Calculated properties

Q: What does DFT (r2SCAN) give for cubic PtZn [Pm-3m, No. 221] (spin-paired calculation)?
A: The mean atomic volume is 14.1 Å^3/atom.
In the lab, PtZn (P4/mmm) shows a volume of 14.40 Å³/atom (diffraction).

Task: estimate the DFT (PBE) result for MgPtGe [F-43m].
Answer: net magnetic moment μ 0.00 μ_B/atom

Q: What does Boltzmann equation in r2SCAN give for monoclinic Y4N2S3 [C2/m, No. 12]?
A: The wave-like tunneling fraction of the lattice thermal conductivity at room temperature from the Boltzmann transport equation with r2SCAN is 1 %, the mean phonon thermal conductivity at room temperature calculated with the r2SCAN functional is 9.3 W m-1 K-1, the r2SCAN Boltzmann-transport lattice thermal conductivity anisotropy (highest/lowest direction) at room temperature is 2.10, the 300 K lattice thermal conductivity (LTC) in the lowest-κ direction from r2SCAN Boltzmann transport calculations is 6.59 W m-1 K-1 and the mean phonon Γ/ω at room temperature (r2SCAN BTE) is 1.0 %.

Q: What does DFT (r2SCAN) give for RbCeS2 [R-3m]?
A: The incompressibility is 40 GPa.

Q: What does DFT (PBEsol) give for rhombohedral Sr4PdO6 [R-3c, No. 167] (remark: doubtful: it includes the strain energy of another functional's geometry)?
A: The formation enthalpy is -2.30 eV per atom.

Q: What does hybrid DFT (HSE06) give for orthorhombic AlSeBr [Pmn21, No. 31]?
A: The calculated direct gap Eg^dir is 4.08 eV.

Q: What does WC give for trigonal HfSiC2 [P3m1, No. 156] (cell parameters taken from TiSiC2)?
A: The calculated min. direct gap is 1.200 eV.

Q: What does DFT (PBE) give for trigonal MgZn2S2Te [P3m1, No. 156]?
A: The calculated min. direct gap is 0.480 eV.

Q: What does DFT (r2SCAN) give for monoclinic ordered Sr1.25Ca0.75Si [Pm, No. 6]?
A: The calculated band-gap energy is 0.67 eV.

Task: estimate the r2SCAN+rVV10 result for NaAgAs2Te4 [R-3m].
Answer: ρ 6.14 g/cc, signed distance to the hull of all other phases (positive above) 50 meV atom⁻¹ and atomisation energy per atom 2.76 eV per atom

Task: estimate the hybrid DFT (HSE06) result for monoclinic KGaCr2O8 [C2/m, No. 12].
Answer: calculated direct gap Eg^dir 3.88 eV

Task: estimate the r2SCAN+rVV10 result for rhombohedral NbTeCl [R3m, No. 160].
Answer: mean atomic volume 23.6 Å^3/atom